wurtsalt ZnZrN2 by r2SCANh → computed band gap Eg 3.2 eV
titanium dioxide-II (Pbcn, orthorhombic), +1.2% uniaxial strain along [010] by HISS → computed band gap Eg 4.9 eV; vs experiment: TiO2 (Pbcn): band gap 3.18 eV (powder, nanostructure, valence-loss EELS and UV-VIS diffuse reflectance)